Simulation summary

ZnPd3 in P63/mmc, on the lattice of MnPd3 by DFT-r2SCAN => density of states within about 0.2 eV of the Fermi level 0.970 states/eV per atom, elastic constant C11 154.1 GPa, elastic constant C12 170.0 GPa, elastic constant C13 112.6 GPa, elastic constant C33 227.2 GPa, elastic constant C44 15.75 GPa
K2Be(SeO4)2·2H2O in P2_1/c, No. 14 by DFT-r2SCAN => bulk over shear modulus 1.99, longitudinal sound speed 4.04 km/s, transverse sound speed 2.22 km/s, mean sound speed 2.47 km/s, Debye temperature 311 K, minimum lattice thermal conductivity 0.84 W/(m K)
intermetallic La2Zn4Al3Sn in P-4m2, No. 115, 119Sn nuclear gamma resonance (NGR) spectrum by DFT-r2SCAN => isomer shift against CaSnO3 or SnO2 (Sn) 1.83 mm/s, quadrupole splitting (Sn) 0.96 mm/s, field gradient Vzz (Sn) -11.6 ×10²¹ V/m², field gradient's asymmetry (Sn) 0.00
intermetallic Ir2Cu3Zn4 in C2/m, No. 12 by DFT-r2SCAN => plasma frequency 5.17 eV, rms Fermi velocity 6.35 ×10⁵ m/s, resistivity times mean free path 13.0 ×10⁻¹⁶ Ω m², lowest plasma frequency 3.49 eV, highest plasma frequency 6.11 eV, resistivity times mean free path along best axis 9.93 ×10⁻¹⁶ Ω m²
magnesium palladium zinc boride Mg2Pd5ZnB2 in P4/mbm, No. 127 by DFT-r2SCAN => plasma frequency 4.25 eV, rms Fermi velocity 4.66 ×10⁵ m/s, resistivity times mean free path 14.9 ×10⁻¹⁶ Ω m², lowest plasma frequency 3.61 eV, highest plasma frequency 5.31 eV, resistivity times mean free path along best axis 10.0 ×10⁻¹⁶ Ω m²
CsTlPb(CO3)AtF in R3m, No. 160 by DFT-r2SCAN => net moment 0.00 μB per atom
intermetallic LaNi2In in Pmma, No. 51 by DFT-r2SCAN => states at the Fermi level per eV per atom of its element (La 5d) 0.59, states at the Fermi level per eV per atom of its element (La 4f) 0.061, states at the Fermi level per eV per atom of its element (Ni 3d) 0.38, states at the Fermi level per eV per atom of its element (In 5s) 0.037, states at the Fermi level per eV per atom of its element (In 5p) 0.33
K3AsO4 in I-42m by DFT-r2SCAN => volume 18.6 Å³ per atom [expt.: K3AsO4 (Cccm): volume 15.93 Å³/atom (diffraction)]